compound, symmetry, system, theory, remark, result, lab value
KBeCl3, C2/m, -, r2SCAN+rVV10, -, theoretical least direct gap slope with log volume -2.42 eV; hydrostatic bulk modulus 18.8 GPa, -
Ag2Mg2AsP, P4mm, periodic 3/3 multilayer, LDA, doubtful: it includes the strain energy of another functional's geometry, energy of formation -0.27 eV/atom, -
Tl3Ho3PaS8, R-3m, -, r2SCAN+rVV10, -, mean electron mass 2.00 m_e, -
Al8Pd3CoFe4, I4/mmm, "double counting: fixed, bands: pbesol, kelvin: 600", PBEsol+DMFT at 600 K with a fixed double counting, -, "magnetic ions' share of the states at the poorer edge of the gap by DMFT, taken as 0 if there is no gap or a wide band sets it 0.00 %", -
YScIn2N4, Pmm2, -, LAK, doubtful: it includes the strain energy of another functional's geometry, energy of formation -0.94 eV/atom, -
ZnCd3O8, R-3, -, HSE06+BSE, -, binding energy of the lowest direct exciton 0.795 eV; energy of the lowest bright exciton 2.886 eV; refractive index at 589 nm with excitons 2.027, -
SnRb2Cl6, Fm-3m, -, r2SCAN+rVV10, -, energy above hull 0.0 meV/atom; cohesive energy 3.28 eV/atom; density 3.32 g/cm³; formation energy with spin-orbit coupling -1.832 eV/atom, "formation enthalpy = -1529 kJ/mol, or -1.761 eV/atom (powder, 298 K, solution calorimetry)"
Al3AgSb2Te2, P-4m2, -, r2SCAN+rVV10, -, density 4.80 g/cm³; energy above competing phases 16 meV/atom; cohesive energy 3.43 eV/atom, -
SrTeO4, Pbcn, interstitial Sr, r2SCAN with HSE06 band edges, further charges may be stable, transition level above valence band (+2/0) 3.19 eV; transition level below conduction band (+2/0) 1.13 eV, -
Ni4PdCo2Fe, P-4m2, -, optPBE-vdW, -, density of states within about 0.2 eV of the Fermi level 1.139 states/eV per atom; spin polarisation near the Fermi level -68.27 %; largest spin moment on one atom 2.634 μB, -
Cs3SbTe4, I-43m, -, r2SCAN+rVV10, -, field gradient's asymmetry (Te) 0.00, -
Lu2H2ClI3, P3m1, -, LDA (VWN), -, theoretical band gap 2.92 eV, -
GaCdPSe, R3m, -, PET-OMat-S (machine-learned potential), -, lowest optical phonon at the zone centre (negative if imaginary) 49.75 cm⁻¹, -
Zn3La2Ge6, Cmcm, -, r2SCAN, -, elastic constant (C44) 59.1 GPa; elastic constant (C55) 42.8 GPa; elastic constant (C66) 57.1 GPa, -
TiCuKS3, P21/m, -, r2SCAN, -, theoretical band gap 0.28 eV, -
VBa2O4Cl, Pbcm, -, r2SCAN, -, field gradient Vzz (V) 3.33 ×10²¹ V/m²; field gradient's asymmetry (V) 0.02; quadrupole coupling size (V) 4.18 MHz; highest NQR line (V) 0.896 MHz; field gradient Vzz (Cl) -1.80 ×10²¹ V/m²; field gradient's asymmetry (Cl) 0.47, -
Al4Ga2AgLa, P4/mmm, -, r2SCAN, -, bulk modulus 82 GPa, -
Cd3Ag2P10, R3m, "O replacing P, 9b position, fractional coordinates 0.18, 0.82, 0.24", r2SCAN with HSE06 band edges, further charges may be stable, transition level above valence band (+1/-1) 0.81 eV; transition level below conduction band (+1/-1) 0.71 eV, -
Pd6ScLi5, Cmmm, -, r2SCAN, -, mean Bader charge (Li) 0.85 e; mean Bader charge (Sc) 1.58 e; mean Bader charge (Pd) -0.97 e, -
YRu4P12, Im-3, "Ru 3d core level, reference: ruthenium, in space group 194", r2SCAN, -, binding energy from the Fermi level 279.40 eV; binding energy shift -0.60 eV; initial state part of the shift -1.10 eV; screening part of the shift 0.50 eV, -
Zn2AuY, Cmcm, -, r2SCAN, -, field gradient Vzz (Y) 4.97 ×10²¹ V/m²; field gradient's asymmetry (Y) 0.18; field gradient Vzz (Zn) -2.61 ×10²¹ V/m²; field gradient's asymmetry (Zn) 0.73; quadrupole coupling size (Zn) 7.69 MHz; highest NQR line (Zn) 2.13 MHz, -
"cubic Nb3Sn(100) grown on cubic Cu(110), coincidence cell 4", -, -, r2SCAN+rVV10, -, work of separation 3.54 J/m²; shortest distance across 2.53 Å; contact potential -0.886 eV, -
C17H17BrO5, P21, -, HSE06, -, theoretical band gap 4.63 eV, -
LiTa2, P21/m, -, PBEsol, -, volume 17.4 Å³/atom, -